Formula; Symmetry; Case; Method; Remark; Result; observed
orthorhombic BaZn2As2; -; -; revTPSS; -; volume 22.7 Å³ per atom; volume 23.19 Å³/atom (diffraction)
cubic indium oxide (100)/cubic lead telluride (100) stack; -; -; r²SCAN+rVV10 with HSE06 band edges; -; valence offset (film less substrate) -2.80 eV; -
K2Ge4O7; P-3m1; -; DFT (r2SCAN); -; "energy above hull 0.0 meV/atom; cohesive energy 4.65 eV/atom; density 3.79 g/cm³"; -
Nb4VS8; P6_3/mmc; -; DFT (r2SCAN); without LO-TO splitting; highest zone-center phonon frequency 415 cm⁻¹; -
Ta2SnO6(010) surface; C2/m; 5.8 Å thick; DFT (r2SCAN); -; surface energy 0.86 J/m²; -
GaAlB2P4; Amm2; -; SevenNet-l3i5 (machine-learned potential); -; lowest optical phonon at the zone centre (negative if imaginary) 114.7 cm⁻¹; -
hexagonal tantalum disilicide (10-10) on a tetragonal tin(100) substrate, lattice match 2; -; -; r²SCAN+rVV10; -; "work of separation 2.06 J/m²; shortest distance across 2.78 Å; contact potential -0.103 eV"; -
BaIr2In9; P6/mmm; -; DFT (r2SCAN); without LO-TO splitting; highest zone-center phonon frequency 255 cm⁻¹; -
Ni3InSnSe2; R-3m; -; hybrid DFT (HSE06); -; formation energy -0.40 eV per atom; -
Rh5Sn; Cmmm; (010) surface, 5.8 Å film; DFT (PBEsol); -; work function 5.06 eV; -
TaW2Mo; F-43m; -; DFT (r2SCAN); -; "interband ε2 (3 eV) 22; interband ε2 (5 eV) 21"; -
SrMgHgF6; P-31c; -; DFT (r2SCAN); -; "nearest neighbours (Mg–F) 1.99 Å; nearest neighbours (Hg–F) 2.30 Å; nearest neighbours (Sr–F) 2.44 Å"; -